Simulation summary

* Mg₂ScTaO₆ in R3: r2SCAN, static, by perturbation theory static Kurtz–Perry effective NLO coefficient dKP 3.72 pm/V, max. static d_eff (all polarizations parallel) 8.11 pm/V
* NaLi2Br3 in P-3m1: r2SCAN, fully quasi-harmonic αV/3 at 300 K (r2SCAN, full QHA) 90.8 ppm/K
* A-type La₂O₃, +1.2% biaxial strain in the (0001) plane: GW (G0W0 from PBE) calculated energy gap 5.23 eV; vs lab value: unstrained La2O3 (P-3m1): band gap = 5.4 eV (single crystal, optical absorption edge)
* TaSi2C3 in P3m1: PBEsol ΔHf 0.00 eV per atom
* YCoGa2 in Cmcm, compare: mixture: PBE against the same mixture PBE decomposition energy Ed (compound minus competing-phase mixture) -36 meV per atom
* D022 NbAl₃, -2% uniaxial strain along [110]: PET-MAD-S 1.6 (machine-learned potential) lowest optical phonon frequency at Γ (imaginary shown as negative) 183.2 cm^-1
* GaSbO₄ in P-42₁m: optB86b-vdW ΔHf -1.71 eV per atom
* SrP₃ in C2/m: HSE06 average volume per atom 22.2 Å3/atom
* NbGa3 in I4/mmm, -0.75% biaxial strain in the (001) plane: PBEsol mean density of states in a window of roughly ±0.2 eV centred on EF 0.161 states/eV per atom, mean carrier speed at the Fermi energy 3.609 10⁵ m/s, polarization-averaged intraband plasma energy 2.340 eV, ab-plane unscreened plasma frequency 2.229 eV, bare c-axis plasma frequency ωp,c 2.547 eV, directionally averaged resistivity–mean free path product 44.86 10⁻¹⁶ Ω m²
* SrHfO₃ in Pm-3m, at 20 GPa: PBEsol (remark: doubtful) reciprocal of the direction-averaged inverse hole effective mass 1.130 mₑ
* K2TeCl2F4 in I4/mmm: r2SCAN+rVV10 ΔHf -2.25 eV per atom
* ThHfPt₂ in P2₁/m, no spin: r2SCAN ρ_calc 15.44 g/cm³, cohesive energy 7.16 eV per atom, electronic density of states at the Fermi level N(EF) 0.55 per eV per atom